Simulation summary

Within r²SCAN, intermetallic MgIn₄Sn [C2/c, No. 15] is found to have a Re(ε) at 633 nm of -40 and a dielectric loss factor ε″ at 633 nm wavelength of 21. PdCu2Ag [P4/mmm] was studied in r²SCAN, where its E_f equals -0.03 eV/atom. Cs₈Ta₆O₁₉ (cesium tantalum oxide) [I4/m, No. 87] was studied in r²SCAN, where its volume equals 21.0 Å³/atom. In experiments on Cs8Ta6O19 (I4/m), the volume is 20.67 Å³/atom (diffraction). Within r2SCAN+SOC, intermetallic TiFe₁₄Ga [Cmmm, No. 65] is found to have a spin magnetisation of 2.06 T. HfMoO₄ (hafnium molybdenum oxide) [C2/m, No. 12] (for T = 300 K) was studied in r2SCAN+U, where its size of cubic forces relative to harmonic forces in per cent for classical thermal motion equals 14, its percent of heat-carrying phonon scattering due to four-phonon processes equals 4 and its percentage of lattice thermal conductivity from wave-like tunnelling equals 1. Within r2SCAN+SOC, intermetallic Co₅Ni₃ [I-4m2, No. 119] is found to have a spin magnetisation of 1.55 T. Within r²SCAN, the (0001) surface of Ba5In2Al2IrO13Cl [P63/mmc] (ending in half a plane of BaOCl over Al, from the bulk band edges) is found to have a surface IP of 4.78 eV. LaAu₃O₄ (lanthanum gold oxide) [Pm-3n, No. 223] was studied in HSEsol, where its density of states N(E) averaged over approximately E_F ± 0.4 eV equals 0.245 states/eV per atom. intermetallic V₂W₄Mo₃ [P-3m1, No. 164] was studied in r²SCAN, where its product of resistivity and electron mean free path along the least favourable axis equals 9.91 ×10⁻¹⁶ Ω m². Within r2SCAN+rVV10 with HSE06 band edges, pyrite copper disulfide (100) on top of cubic lead sulfide (100) (remark: this method failed a lab check: a barrier's change between two metals on one substrate) is found to have a barrier height Φ_Bp of -0.19 eV. ordered Ta₀.₅Nb₀.₅N [P-3m1, No. 164] (-0.75% (11-20) biaxial strain) was studied in PET-OMat-S (machine-learned potential), where its volume equals 10.9 Å³/atom. K₇O₂Br₃ [I4/mmm, No. 139] was studied in r2SCAN+rVV10, where its DOS effective mass m_d* of the conduction band equals 0.41 m0, its effective density of states in the conduction band at room temperature equals 6.7e+18 cm^-3, its energy separation between the two lowest conduction bands equals 0.80 eV, its effective mass of holes equals 1.9 m0, its DOS effective mass m*_DOS (holes) equals 5.3 m0 and its VB effective density of states at room temperature equals 3.1e+20 cm^-3.